Compound & Space group & Theory & Result & experiment \\
\hline
C$_{10}$H$_{14}$CoN$_2$O$_{10}$P$_2$ & P2$_1$/c & r²SCAN+rVV10 & volume magnetization μ$_{0M}$ 0.092 T & - \\
double perovskite Ba$_2$NiOsO$_6$ & - & DFT (r2SCAN) & volume magnetization μ$_{0M}$ 0.36 T; spin polarization P at the Fermi energy 100 % & Ba2NiOsO6 (P-3m1): saturation moment per atom = 0.071 μB (powder, 5 K, SQUID isothermal magnetization) \\
AgCu2F8 & I222 & DFT (r2SCAN) & volume magnetization μ$_{0M}$ 0.082 T & - \\
V$_4$SbS$_8$ & F-43m & DFT (r2SCAN) & volume magnetization μ$_{0M}$ 0.34 T & - \\
La$_4$PdIn & F-43m & DFT (r2SCAN) & volume magnetization μ$_{0M}$ 0.067 T; spin polarization P at the Fermi energy 18 % & - \\
YPu2I6 & C2/m & r²SCAN+rVV10 & volume magnetization μ$_{0M}$ 0.43 T; spin polarization P at the Fermi energy 87 % & - \\
CaEuTe$_2$ & R-3m & r²SCAN+rVV10 & volume magnetization μ$_{0M}$ 0.61 T; spin polarization P at the Fermi energy 100 % & - \\
Ca$_2$ZnFeO$_6$ & R-3 & r²SCAN+U & volume magnetization μ$_{0M}$ 0.22 T; spin polarization P at the Fermi energy 96 % & - \\
RaAgAmS3 & C2/m & r²SCAN+rVV10 & volume magnetization μ$_{0M}$ 0.45 T; spin polarization P at the Fermi energy 100 % & - \\
Cs$_2$PuV$_3$F$_{12}$ & C2/m & r²SCAN+U & volume magnetization μ$_{0M}$ 0.50 T; spin polarization P at the Fermi energy 100 % & - \\
Sc3Hf & Imm2 & DFT (r2SCAN) & volume magnetization μ$_{0M}$ 0.16 T; spin polarization P at the Fermi energy -8 % & - \\
RbCuAuBr6 & P1 & r²SCAN+rVV10 & volume magnetization μ$_{0M}$ 0.041 T & - \\
GaVF4 & C2/c & r²SCAN+U & volume magnetization μ$_{0M}$ 0.28 T & - \\
MnPt12In3 & P4/mmm & DFT (r2SCAN) & volume magnetization μ$_{0M}$ 0.21 T; spin polarization P at the Fermi energy 12 % & - \\
tetragonal B2 Cu1 O4 & I$\bar{4}$2d, no. 122 & DFT (r2SCAN) & volume magnetization μ$_{0M}$ 0.13 T & - \\
Cs$_3$WF$_8$ & I-42m & r²SCAN+U & volume magnetization μ$_{0M}$ 0.050 T & - \\
MnNi$_5$Pt$_2$ & Pbam & DFT (r2SCAN) & volume magnetization μ$_{0M}$ 0.99 T; spin polarization P at the Fermi energy -63 % & - \\
Tl2V3Br8 & C2/m & r²SCAN+U+rVV10 & volume magnetization μ$_{0M}$ 0.088 T & - \\
RbPu$_2$F$_7$ & Cmmm & DFT (r2SCAN) & volume magnetization μ$_{0M}$ 0.58 T & - \\
YRh$_5$Sn$_2$ & Immm & DFT (r2SCAN) & volume magnetization μ$_{0M}$ 0.064 T; spin polarization P at the Fermi energy -11 % & - \\
Al2AmBr8 & P2/c & r²SCAN+rVV10 & volume magnetization μ$_{0M}$ 0.23 T & - \\
CaInVCl$_6$ & P312 & r²SCAN+U+rVV10 & volume magnetization μ$_{0M}$ 0.091 T & - \\
Na$_3$Cr$_2$PuS$_6$ & C2/m & DFT (r2SCAN) & volume magnetization μ$_{0M}$ 0.54 T & - \\
KReBr6 & C2/c & r²SCAN+rVV10 & volume magnetization μ$_{0M}$ 0.096 T; spin polarization P at the Fermi energy 100 % & - \\